Ni9AuSn2 [P4/mmm], on the lattice of Ni9InSn2; PBEsol+DMFT; Sommerfeld coefficient γ 74.66 mJ/(mol K²)
VRe intermetallic [Imma]; PBEsol+DMFT; Sommerfeld coefficient γ 2.708 mJ/(mol K²)
PtPd2Cd intermetallic [Cmmm]; PBEsol+DMFT; Sommerfeld coefficient γ 7.056 mJ/(mol K²)
TaRh [R-3m]; PBEsol+DMFT; Sommerfeld coefficient γ 6.318 mJ/(mol K²)
Rh3Al intermetallic [P6_3/mmc]; PBEsol+DMFT; Sommerfeld coefficient γ 7.860 mJ/(mol K²)
Mn3P [I-4], +1.6% uniaxial strain along [001]; PBEsol+DMFT; Sommerfeld coefficient γ 26.564 mJ/(mol K²); vs experiment: unstrained Mn3P (I-4): Sommerfeld coefficient 104 mJ/(mol K²)
palladium platinum germanide (PdPtGe) [I-4m2]; PBEsol+DMFT; Sommerfeld coefficient γ 2.028 mJ/(mol K²)
VMo3Se6Te2 [P3m1]; PBEsol+DMFT; Sommerfeld coefficient γ 20.59 mJ/(mol K²)
Cr2Ir intermetallic [Fd-3m], (001) in-plane biaxial strain of -0.5%; PBEsol+DMFT; Sommerfeld coefficient γ 6.783 mJ/(mol K²)
Ti2NbTe4 [C2/m], +0.75% biaxial strain in the (001) plane; PBEsol+DMFT; Sommerfeld coefficient γ 34.006 mJ/(mol K²)
nickel silver sulfide (Ni2AgS4) [P2/m], using the Pt2AgS4 cell parameters; PBEsol+DMFT; Sommerfeld coefficient γ 5.544 mJ/(mol K²)
La3Rh2Ga3 [P-62m]; PBEsol+DMFT; Sommerfeld coefficient γ 12.024 mJ/(mol K²)
Co2CaSiSb [I4mm], (001) in-plane biaxial strain of +1.2%; PBEsol+DMFT; Sommerfeld coefficient γ 12.465 mJ/(mol K²)
titanium selenide (Ti3Se4) [C2/m], uniaxial strain ∥ [001]: +0.75%; PBEsol+DMFT; Sommerfeld coefficient γ 22.897 mJ/(mol K²)
MoGaO4 [Cmmm]; PBEsol+DMFT; Sommerfeld coefficient γ 6.936 mJ/(mol K²)
Ru8Ag [I4/mmm]; PBEsol+DMFT; Sommerfeld coefficient γ 68.247 mJ/(mol K²)